1. 10^20.3 cm⁻³ Nb-doped MoSe2 from growth at 700 °C and anion share 0.65: r²SCAN (remark: in holes, at the solubility limit) base-10 logarithm of the doping limit per cm³ 20.65
2. HgZn2SeTe2 in I-4m2: GGA-PBEsol (remark: doubtful: the gap is so narrow that the bands may be inverted) m_h* (harmonic average over directions) 0.064 m₀
3. MgCuO3 in R-3: HSE06+D3(BJ)-ATM (remark: doubtful) calculated highest occupied to lowest unoccupied eigenvalue gap 0.344 eV
4. padmaite (BiPdSe): r²SCAN net spin moment 0.00 Bohr magnetons per atom
5. CuAg3O2 in R-3m: PET-OMAD-S (machine-learned potential) atomic volume 16.1 Å3/atom
6. AgCuSn2 in P-3m1: SevenNet-0 (machine-learned potential) lowest q = 0 optical phonon frequency ν_opt (minus sign if imaginary) 73.49 cm^-1
7. monoclinic AgBi3S2Te3 in C2/m: GGA-PBE density ρ 7.01 g/cm³, formation energy with respect to competing phases 42 meV per atom, cohesion energy 2.83 eV atom⁻¹, total density of states (TDOS) at E_F 0.02 per eV per atom
8. cristobalite-type BO4P in I-4: HSE calculated band gap 9.60 eV
9. tetragonal Cs2H4Mg in I4/mmm: r²SCAN density ρ 3.57 g/cm³, formation energy with respect to competing phases 6 meV per atom, cohesion energy 2.10 eV atom⁻¹
10. 4Ha-NbSe2, 2D form, 5L: PBE+D3(BJ) (remark: doubtful: differences from other cells or methods may come from unequal k-meshes, smearings or other settings) cleavage energy E_cl 0.63 J/m2
11. cubic CCa3Te in Pm-3m: r²SCAN density ρ 3.43 g/cm³, cohesion energy 3.93 eV atom⁻¹, total density of states (TDOS) at E_F 0.102 per eV per atom
12. tetragonal Au2K4Pt in I-42d: r²SCAN atomic volume 32.8 Å3/atom
13. monoclinic CoO6SbSr2 in C2/m, spin-restricted: r²SCAN+U ΔE_f -2.24 eV atom⁻¹
14. tetragonal HgPt5Si in P4/mmm: r²SCAN with the coupling to phonons Sommerfeld constant γ from r2SCAN 16.22 mJ/(mol K²)
15. cubic Bi4O12Ra3 in Im-3m: r²SCAN atomic volume 16.9 Å3/atom
16. rock-salt MnTe in Fm-3m, on the lattice of CrTe: GGA-PBE c12 14.34 GPa, c44 22.27 GPa, maximum spin magnetic moment on a single atom 4.066 μB, ν (Hill average) 0.226, aggregate compressional wave velocity V_P 3.585 km/s, transverse wave speed c_T in a polycrystalline solid 2.133 km/s [experiment: unstrained MnTe (NiAs type, P63/mmc): ordered moment 5 μB (for Mn); unstrained MnTe (hexagonal, P63/mmc): longitudinal speed of sound 3.42 km/s (82 K, in 40 kOe magnetic field), transverse speed of sound 1.73 km/s (321 K, in 40 kOe magnetic field)]
17. Rh/Ir(111) at −2% strain, 180 °C: RPBE harmonic vibrations vibrational frequency of the C–O stretch of CO on the atop site 2027 cm^-1
18. rhombohedral Cl5KNa4 in R-3m: HSE calculated smallest direct gap 6.49 eV
19. tetragonal F8PaSc in P-42c: r²SCAN+rVV10 atomic volume 11.7 Å3/atom
20. tetragonal BInN2 in P-4m2, under biaxial strain of -2% in the (001) plane: PET-OMat-S (machine-learned potential) atomic volume 9.9 Å3/atom
21. LiBaAuS2 in P3m1: r²SCAN+rVV10 ΔE_f -1.33 eV atom⁻¹
22. trigonal Hf2PtS2Se4 in P3m1: r²SCAN+D4 vdW-corrected r2SCAN phonon thermal conductivity κ_ph in the direction of best heat conduction at room temperature 26.6 W m⁻¹ K⁻¹, 4-phonon to total scattering rate ratio for heat-carrying modes (phonon BTE, r2SCAN, 300 K) 7 %
23. orthorhombic MnO4P in C2221: r²SCAN+rVV10 atomic volume 12.6 Å3/atom
24. orthorhombic La2NiO4 in Immm: r²SCAN+U net spin moment 0.00 Bohr magnetons per atom
25. tetragonal Mo2Ta in I4/mmm: EAM (force field) atomic volume 16.3 Å3/atom
26. orthorhombic MoO6Sb2 in Fmm2: r²SCAN net spin moment 0.00 Bohr magnetons per atom
27. K2MnH6 in Fm-3m: GGA-PBE net spin moment 0.00 Bohr magnetons per atom
28. orthorhombic AlGeO5Y in Pbam: DD-RSH-CAM with spin-orbit coupling calculated DD-RSH-CAM minimum direct gap minus fundamental gap 0.00 eV
29. monoclinic INaO6Pb2 in P21/c: r²SCAN+rVV10 net spin moment 0.00 Bohr magnetons per atom
30. rock-salt CTa in Fm-3m, under 4 GPa: DFT-LDA atomic volume 10.6 Å3/atom [experiment: CTa (Fm-3m) at ambient pressure: volume 11.04 Å³/atom (diffraction)]
31. tetragonal NaNi4P2 in P42/mnm: r²SCAN+rVV10 ΔE_f -0.49 eV atom⁻¹
32. orthorhombic AuRb2Sb in Cmcm: HSE calculated smallest direct gap 1.67 eV